Ti2V4Al3C3 in C2/c by r2SCAN meta-GGA → electric field gradient Vzz at Ti 1.78 ×10²¹ V/m², EFG asymmetry (Ti) 0.39, Ti quadrupolar coupling magnitude 10.6 MHz, position of the highest-frequency peak in the titanium NQR spectrum 2.24 MHz
YAg6In6 in Immm by r2SCAN meta-GGA → free-carrier plasma energy without interband screening 5.05 eV, minimum Drude plasma frequency over polarization directions 4.89 eV, energy of the lowest-lying plasmon 10.63 eV, plasmonic quality factor −ε1/ε2 at 633 nm 0.41, solar absorptivity of the opaque material 31 %, daylight transmission at 10 nm thickness 16 %
chalcopyrite AgInS2 by r2SCAN meta-GGA → cell volume per atom 25 A^3/atom [measured: volume = 24.16 Å³/atom (diffraction)]
Ca2InRhO6 in P2_1/c, (0 0 1) slab, O termination above Ca2O, from the bulk band edges by HSE06 hybrid DFT → surface electron affinity 3.7 eV
MgMo3S4 in P-1 by r2SCAN meta-GGA → single-crystal elastic constant C44 34.9 GPa, single-crystal elastic constant C55 58.3 GPa, single-crystal elastic constant C66 33.4 GPa, single-crystal elastic constant C14 -2.4 GPa, single-crystal elastic constant C15 15.8 GPa, single-crystal elastic constant C16 -3.8 GPa
PtP2 in Pnnm by r2SCAN meta-GGA → rms vibrational amplitude of platinum along a single axis at T = 298 K 0.049 Å, rms vibrational amplitude of phosphorus along a single axis at T = 298 K 0.057 Å
Li2ThTe3 in C2/m by r2SCAN+rVV10 → Th 6d electron count per atom (filled states) 2.4, Th 5f electron count per atom (filled states) 0.6, occupied Th 5f band center relative to the valence band maximum -0.89 eV, Te 5s electron count per atom (filled states) 1.7, occupied Te 5s band center relative to the valence band maximum -9.94 eV, Te 5p electron count per atom (filled states) 4.7
TiPd14Cu in P4/mmm by r2SCAN meta-GGA → E_f -0.2 eV per atom
ThPa2Fe in Cmcm by r2SCAN meta-GGA → Th 6d electron count per atom (filled states) 2.7, occupied Th 6d band center relative to the Fermi level -1.92 eV, Th 5f electron count per atom (filled states) 0.5, occupied Th 5f band center relative to the Fermi level -1.14 eV, Pa 6d electron count per atom (filled states) 3.1, occupied Pa 6d band center relative to the Fermi level -2.12 eV
CoNiSi in Pnma by r2SCAN meta-GGA → avg. Bader vol. (Co) 10.8 Å^3, avg. Bader vol. (Ni) 10.7 Å^3, avg. Bader vol. (Si) 10.4 Å^3
CsNaVTe3 in Cmcm by r2SCAN+rVV10 → energy above the convex hull 71 meV atom⁻¹, cohesive energy Ec 3.22 eV per atom, theoretical density 4.48 g/cm³, SOC-corrected formation energy -0.819 eV per atom
Sr2ZrO4 in Pbam by r2SCAN meta-GGA → mean phonon frequency ⟨ω⟩ for Sr atoms 155 cm^-1, mean phonon frequency ⟨ω⟩ for Zr atoms 210 cm^-1, mean phonon frequency ⟨ω⟩ for O atoms 384 cm^-1
Ti3Sn in Cmcm by r2SCAN meta-GGA → E_f -0.3 eV per atom
CeGaSn2Cl8 in P-1 by HSE06 hybrid DFT → calculated band gap 3.8 eV
La2InAl in P4/mmm by DFT (PBEsol) → DOS within ~0.2 eV of EF 0.537 states/eV per atom, average band velocity magnitude at EF 3.232 10⁵ m/s, modulus of rigidity (Hill average) 26.15 GPa, Hill-averaged Young's modulus 67.56 GPa, elastic constant C11 69.44 GPa, elastic constant C12 45.67 GPa
BaTiV2O8 in C2/m, neutral vanadium antisite on the Ti site, supercell size: 48 atoms by r2SCAN+D3(BJ) → total magnetization of the cell 1 μB, largest atomic spin magnetic moment 0.798 μB
CuMn2F9 in C2/m by r2SCAN+U → Mn quadrupolar coupling magnitude 32.2 MHz, position of the highest-frequency peak in the manganese NQR spectrum 9.67 MHz
YMgO in Cmce by r2SCAN meta-GGA → Y 4d projected DOS at the Fermi level (states/eV per Y atom) 0.20, O 2p projected DOS at the Fermi level (states/eV per O atom) 0.015
Lu2Y2C3 in I2_13, temperature: 600, bands: hse06, carriers: holes, doping: 19 by AMSET without the carriers' screening of phonons (r2SCAN's bands fitted to HSE06's, with spin-orbit coupling) → p-type Seebeck coefficient S (10¹⁹ cm⁻³, 600 K, AMSET) 328 μV/K, peak thermoelectric power factor (PF) for holes calculated with AMSET at 600 K 21.2 μW/(cm K²), AMSET best-axis power factor S²σ at optimal hole doping at 600 K 21.2 μW/(cm K²), ratio of the maximum p-type power factor along the best axis to the worst-axis power factor at the same carrier concentration (AMSET, 600 K) 1.0, figure of merit zT at 600 K and optimal hole doping, using an assumed value of κl 0.72
Zn2Mn3O8 in P6_3mc by r2SCAN+U → site-resolved magnetic moment (Mn) 2.62 μB
Pd3CuSe6 in R3 by optB88-vdW → DOS within ~0.4 eV of EF 0.452 states/eV per atom
CsHoIn2Br6 in R3 by r2SCAN+rVV10 shifted to the HSE06 gap → n∞ 1.97, optical permittivity ε_opt 3.88, refractive index n (λ = 589 nm) 2.06, long-wavelength birefringence 0.030, birefringence at 589 nm 0.037, Abbe number 15
Cd2SnSiP4 in I-4, (1 0 0) slab by r2SCAN meta-GGA → E_surf 0.9 J/m2
Sr4PtZn3 in Pmm2 by r2SCAN meta-GGA → σ_abs/V for a small spherical nanoparticle in water at λ = 400–700 nm 39 μm²/μm³, σ_abs/V for a small spherical nanoparticle in water at λ = 700–1350 nm 6.7 μm²/μm³